Al2O8Sr3Ti [P-3m1, no. 164] by r2SCAN -> volume 13.0 Å3/atom
La4Zn4SiGe3 [C2] by HSE06 -> volume 23.0 Å3/atom
CmTaO4 [P2/c, no. 13] by r2SCAN -> volume 13.1 Å3/atom
Nb3O8W [Pm-3m, no. 221], +0.8% uniaxial strain parallel to [111] by LDA -> volume 9.9 Å3/atom
SbSe2 [C2/m, no. 12] by PET-MAD-S 1.6+D3(BJ) (machine-learned potential) -> volume 28.0 Å3/atom
VTe2 [P-3m1] by LDA (remark: doubtful) -> volume 22.6 Å3/atom [experiment: VTe2 (C2/m): volume 24.47 Å³/atom (diffraction)]
SnPt3O8 [C2/m] by PBEsol -> volume 11.0 Å3/atom
Au3Mg5Sr [Cmcm, no. 63] by r2SCAN -> volume 22.9 Å3/atom
PtCo3 [Pm-3m], -0.8% biaxial strain in the (110) plane by PBEsol -> volume 11.6 Å3/atom
ordered BaHf0.5Zr0.5Sb2 [P2/m, no. 10] by r2SCAN -> volume 32.5 Å3/atom
BS4W [P1, no. 1] by HSE06+D3 -> volume 18.2 Å3/atom
Br6PbPrRb [P-31c, no. 163] by r2SCAN+rVV10 -> volume 39.9 Å3/atom
BeCd5Se2Te4 [P3m1] by TM -> volume 30.2 Å3/atom
Nb6Pt5Rh [Immm, no. 71] by r2SCAN -> volume 16.1 Å3/atom
Be2CsF8Y [R32, no. 155] by r2SCAN -> volume 16.1 Å3/atom
elpasolite Cs2NaYBr6 [Fm-3m], +1.6% biaxial strain in the (001) plane by PBEsol -> volume 36.2 Å3/atom [experiment: unstrained Cs2NaYBr6 (Fm-3m): volume 36.12 Å³/atom (diffraction)]